Computed values

| Formula | Space group | Case | observed | Functional | Result |
|---|---|---|---|---|---|
| La4Zr3O12 | P1 | - | - | DFT (r2SCAN) | m_e* at 23° from c 1.5 m₀; electron effective mass in a direction tilted 30 degrees from the a axis 1.8 m₀; electron effective mass at 27° from the normal to the ac plane 4.4 m₀ |
| Ge2SiP4 | C2/m | - | - | r²SCAN+rVV10 | cell volume per atom 22 Å³/atom |
| LaCdAsO | P4/nmm | - | - | DFT (r2SCAN) | energy above the ground-state hull 0.0 meV/atom; atomization energy per atom 4.70 eV/atom; ρ 6.83 g cm⁻³ |
| NaNi(SO4)F·2H2O | P21/m | - | - | r²SCAN+U | energy above the ground-state hull 0.0 meV/atom; ρ 2.90 g cm⁻³ |
| Bi2SnSe4 | R-3m | - | - | HSE06 with spin-orbit coupling | HSE06+SOC band gap 0.07 eV; signed inversion gap at the HSE06 level (positive if normal, negative if inverted) -0.07 eV; HSE06 topological band gap 0.07 eV |
| Nb4AlGeC2 | P-6m2 | - | - | DFT (r2SCAN) | absolute value of the nuclear quadrupole coupling constant of germanium 71.5 MHz; frequency of the uppermost Ge NQR line 11.9 MHz; principal component of the electric field gradient at the carbon site -0.03 ×10²¹ V/m² |
| La2MgNi4Ga3 | P-4m2 | - | - | DFT (r2SCAN) | ⟨q_Bader⟩(La) 1.47 e; ⟨q_Bader⟩(Mg) 1.45 e; ⟨q_Bader⟩(Ni) -0.87 e; ⟨q_Bader⟩(Ga) -0.31 e |
| In2Se2S | C2/m | at 300 K | - | r²SCAN+rVV10 | median free path of the heat carriers 32 nm; median phonon group velocity (heat-carrying modes) 1.7 km s⁻¹; median lifetime of the phonons responsible for heat conduction 16 ps |
| PuRuB4 | Cmmm | - | - | DFT (r2SCAN) | C11 517 GPa; C12 85.5 GPa; C13 116 GPa; C22 508 GPa; C23 124 GPa; C33 405 GPa |
| walstromite (BaCa2Si3O9) | - | - | volume 13.19 Å³/atom (diffraction) | DFT (r2SCAN) | cell volume per atom 13 Å³/atom |
| YAlCO | P63mc | - | - | DFT (r2SCAN) | refractive index for light polarized perpendicular to the c axis 2.703; refractive index for light polarized along the c axis 2.359 |
| Cu2CdGeTe3S | Cm | at 300 K | - | r²SCAN+rVV10 | lattice thermal conductivity (κ_l) along [100] 4.3 W/m·K; κ_L,b 4.0 W/m·K; c-axis phonon thermal conductivity k_ph 3.8 W/m·K |
| AlGa2PSb2 | I-4m2 | on the lattice of AlGa2PAs2 | - | DFT-PBEsol | theoretical electronic band gap 0.3 eV |
| LaYRh2In4 | C2/m | (2,2) superlattice | - | vdW-DF-cx | average DOS within approximately ±0.4 eV of the Fermi level 0.511 states/eV per atom |
| ordered Mg0.5Cd0.25Hg0.25Te | P3m1 | point defect In_Hg, 1-in-4 replacement | - | r²SCAN+D3(BJ) | theoretical widest DOS gap near the Fermi level E_F 0.929 eV; theoretical gap between the highest occupied and lowest unoccupied levels 0.000 eV |
| TlPaCl5 | C2/c | - | - | r²SCAN+rVV10 | magnetic moment per atom 0.0 μB per atom |